Simulation summary

Formula & Symmetry & System & experimental value & Functional & Calculated E_gap [eV] \\
\hline
ordered Ta2W0.5Mo0.5(110) surface & P4/mmm & 9.1 Å film & - & DFT (LDA) & 0.00 \\
Li2ZnGeBr6 & P1 & - & - & r²SCAN+rVV10 & 3.40 \\
C6H8CoO4 & C2/c & - & - & r²SCAN+rVV10 & 1.39 \\
Cs2SCl4 & I4/mmm & - & - & DFT-HSE06 & 3.55 \\
Cs4Te3SeS2 & P1 & - & - & DD-RSH-CAM with spin-orbit coupling & 2.16 \\
InAl4P3As2 & Imm2 & -1.2% biaxial strain in the (001) plane & - & DD-r²SCANH & 2.36 \\
Cu3VO4 & I-42m & - & optical gap 1.17 eV (roughly, at an unstated temperature, by diffuse reflectance, on a powder) & DFT-HSE06 & 1.80 \\
CaC8O4F4·4H2O & P21/m & - & - & DFT-HSE06 & 4.56 \\
SrSn3Ti4O12 & Amm2 & -1% uniaxial strain along [010] & - & DFT-HSE06 & 2.39 \\
C7H9ClN4O4S & P-1 & - & - & DFT-HSE06 & 2.74 \\
Ga5Ge2Bi & R-3m & - & - & DFT-r2SCAN & 0.00 \\
La2Rh & R-3m & - & - & DFT-r2SCAN & 0.00 \\
ordered In0.5Al0.5N & I-42d & - & In0.5Al0.5N (alloy, wurtzite, P63mc): optical gap 2.56 eV (film, sputtered on sapphire, degenerate n-type 10^20-10^21 cm-3, Burstein-Moss shifted) & DFT-HSE06 & 2.55 \\
Cs3CeU2Te6 & C2/m & - & - & DFT-HSE06 & 0.84 \\
Ca13Cd4O17 & P4/mmm & - & - & DFT-HSE06 & 2.66 \\
GaZrTe3 & R-3 & - & - & DFT-HSE06 & 0.70 \\
C11H8BrN3O & P-1 & - & - & r²SCAN+rVV10 & 2.62 \\
Ba2HFI2 & P-4m2 & 1 + 1 superlattice & - & DFT-PBEsol & 3.42 \\
RbIBr2 & R-3m & +2.4% uniaxial strain along [0001] & - & DFT-PBEsol & 1.88 \\
Mo3N2 & R-3m & - & - & DFT-HSE06 & 0.00 \\
RbNaZn2Sb2 & P-3m1 & - & - & DFT-HSE06 & 1.38 \\
TiCo2AsP & P3m1 & 1 + 1 superlattice & - & DFT-r2SCAN & 0.00 \\
K2TeBr4I2 & I4/m & -1.5% biaxial strain in the (001) plane & - & TPSSh & 2.39 \\
AlIn2B2As5 & Cm & - & - & PBEsol+D3(BJ) & 0.22 \\
LiAgF5 & I-4 & - & - & DFT-r2SCAN & 0.00 \\
Co2SnP & Pmmn & - & - & DFT-r2SCAN & 0.00 \\
KNaSr3Ir8Si8 & Cmmm & - & - & r²SCAN+rVV10 & 0.00 \\
Li4MnVP3O12 & P1 & - & - & DFT-r2SCAN & 0.37 \\
K2N2SO5 & Pnma & - & - & DFT-HSE06 & 4.60 \\
Ag7CoF12 & P-1 & - & - & DFT-HSE06 & 0.95 \\
AgNi3O2F6 & P2/m & - & - & r²SCAN+U & 0.00 \\
Lu2GeO5 & C2/c & - & - & DFT-HSE06 & 5.55 \\